K3Rh2O6 [R-3, No. 148]; r²SCAN; charge-current spin polarization Pj -100 %
CeRh3B [Pm-3m]; r²SCAN; formation enthalpy -0.8 eV atom⁻¹
LaAg3P2S8 [C2/c, No. 15], point defect Mg_La, at the defect's most favorable μ limit; r2SCAN with HSE06 band edges; formation energy E_f of the defect with charge +1 for a Fermi level at the top of the valence band 1.29 eV; formation energy E_f of the defect with charge 0 for a Fermi level at the top of the valence band 0.80 eV; formation energy E_f of the defect with charge -1 for a Fermi level at the top of the valence band 1.54 eV
TiSiS [P4/nmm, No. 129]; r²SCAN; colour parameter L* 74; CIELAB red-green coordinate a* 1; CIELAB yellow-blue coordinate b* 1; C* value in CIELAB color space 2
TlLu(CO3)2 [C2/c, No. 15]; r²SCAN; average frequency weighted by the Tl partial VDOS 48 cm-1; average frequency weighted by the Lu partial VDOS 128 cm-1; average frequency weighted by the C partial VDOS 1006 cm-1; average frequency weighted by the O partial VDOS 490 cm-1
InAl3N4 [Cm, No. 8], point defect V_Al, site 2a: 0.75 0 0.09; HSE06 (remark: further charges may be stable); transition level ε(+3/+2) measured from the VBM 0.48 eV; transition level ε(+3/+2) measured down from the CBM 3.03 eV; transition level ε(0/-1) measured from the VBM 1.26 eV; transition level ε(0/-1) measured down from the CBM 2.25 eV
SnGeS2Se2 [P2_1/m, No. 11], atomically thin sheet, 4L; r2SCAN+rVV10; E_vac − E_CBM 5.5 eV
Sn2SeTe [Pmn2_1, No. 31], +0.8% uniaxial deformation along [100]; r2SCAN+rVV10; calculated electronic band gap 0.6 eV
Au2GeO3 [Cc, No. 9]; PBEsol; Debye temperature ΘD from the average sound velocity 178.6 K
RbNaMg2As2 [P4mm, No. 99]; PBE0; lowest zone-centre optic mode frequency (negative when imaginary) 72.72 cm-1
BaCu2Ga [Pmmn, No. 59]; r²SCAN; imaginary part of the dielectric constant due to interband transitions at 0.5 eV 65; imaginary part of the dielectric constant due to interband transitions at 0.75 eV 35; imaginary part of the dielectric constant due to interband transitions at 1 eV 20; imaginary part of the dielectric constant due to interband transitions at 1.25 eV 15; imaginary part of the dielectric constant due to interband transitions at 1.5 eV 15; imaginary part of the dielectric constant due to interband transitions at 2 eV 14
P63/mmc PdTe(0001) on P2/c InNbO4(010); r2SCAN+rVV10; shortest nearest-neighbor distance across the interface 2.84 Å
LaYI3Br3 [R3]; an estimate of Ce³⁺'s light (PBEsol ΔSCF and a learned potential's force constants, scaled to measurement); estimated Eem (Ce³⁺, 5d→4f) 3.30 eV
BaIr4In2Sn4 [I-42m]; r²SCAN; Ba 5p orbital occupancy per atom 5.9; occupied Ba 5p band centre relative to the VBM -13.14 eV; Ir 5d orbital occupancy per atom 8.2; occupied Ir 5d band centre relative to the VBM -2.52 eV; In 5s orbital occupancy per atom 1.3; occupied In 5s band centre relative to the VBM -5.43 eV
SbSeI [Pnma]; r2SCAN+rVV10; incompressibility 21 GPa
Pb4SnSe5 [R-3m, No. 166]; r2SCAN+rVV10; Pb 6s orbital occupancy per atom 1.9; occupied Pb 6s band centre relative to the VBM -7.84 eV; Pb 6p orbital occupancy per atom 1.6; Sn 5s orbital occupancy per atom 1.9; occupied Sn 5s band centre relative to the VBM -5.91 eV; Sn 5p orbital occupancy per atom 1.7
C6H2PO2F5 [P2_1, No. 4], point defect Cl_F, 2a position (0.22, 0.74, 0.64), optimal growth conditions for forming this defect; r2SCAN+rVV10 with HSE06 band edges (remark: Its formation energy is below zero at every Fermi level, so either the crystal takes up this defect in bulk, or a competing phase that would limit it isn't listed); defect formation energy with EF halfway between the VBM and CBM -0.15 eV
zinc blende boron monophosphide [F-43m, No. 216]; HSE06; c33 366 GPa; c44 200 GPa; c66 200 GPa [lab value: C44 160 GPa (293 K)]
SrSnSi3O9 [P-6c2], at 300 K; r²SCAN; median heat-carrier MFP 33 nm; thermal-conductivity-weighted median phonon group velocity 3.3 km/s; κ-weighted median phonon relaxation time 9.8 ps
BaMg9Au2 [I41/amd]; r²SCAN; imaginary part of the dielectric constant due to interband transitions at 3 eV 7.3; imaginary part of the dielectric constant due to interband transitions at 5 eV 2.2
AgPuS2 [P2_1/m, No. 11]; r²SCAN; distance between the nearest silver and sulfur atoms 2.49 Å; distance between the nearest plutonium and sulfur atoms 2.77 Å
MnRhNiAl [F-43m]; vdW-DF-cx (remark: doubtful: it includes the strain energy of another functional's geometry); formation enthalpy -0.5 eV atom⁻¹
glassy (TiO2)0.88(PbO)0.12; r2SCAN+rVV10 (remark: a learned potential made the glass); dielectric constant (electronic part) 5.42; ε_static 31.5
Mg2Sc2Li [I4/mmm, No. 139], lattice fixed to that of Mg2Sc2Cu; PBEsol; near-Fermi-level density of states (DOS, window half-width ≈ 0.2 eV) 1.090 states/eV per atom; isotropic shear modulus μ (Hill approximation) 27.69 GPa; aggregate Young's modulus Y (VRH) 71.08 GPa; c11 81.89 GPa; c12 35.40 GPa; c13 48.78 GPa
Ni6Cu5Si [Cmmm, No. 65]; r²SCAN; ρλ along the worst axis 17.4 ×10⁻¹⁶ Ω m²
Sc3As2S [Immm, No. 71]; r2SCAN, from the Fermi surface; average plasma frequency 4.15 eV
Sm2Mn3Sb4S12 [C2/m, No. 12]; HSE06 (remark: in its own antiferromagnetic order; 4f moments left out); net magnetic moment μ 0.0 μB/atom
Ba3CaPu2O9 [P-3m1]; r2SCAN shifted to the HSE06 gap; E_onset (direct absorption, α = 1/μm) 3.06 eV; calculated E_onset − Eg 0.04 eV; E_onset (direct absorption, α = 10/μm) 4.61 eV; direct-transition absorption coefficient α(589 nm) 0.00 per μm; theoretical maximum power conversion efficiency of a 0.5 μm thick solar cell from direct absorption 2.2 %
hexagonal Co (10-11) grown on cubic Th3P4 (110); r2SCAN+rVV10; shortest nearest-neighbor distance across the interface 2.20 Å; interface dipole potential 0.769 eV
Mg2Pd5Au2 [C2/m, No. 12]; r²SCAN; calculated electronic band gap 0.0 eV
Mg2C [Fm-3m]; r2SCAN+D4; lowest zone-centre optic mode frequency (negative when imaginary) 384.0 cm-1; relative permittivity εr (electronic contribution, averaged over directions) 7.713; orientationally averaged refractive index in the long-wavelength limit 2.777; optical anisotropy Δn (ne − no) 0.000
Ni8InSn2 [Immm, No. 71], (001) face, 10.9 Å slab; r²SCAN; work function 4.6 eV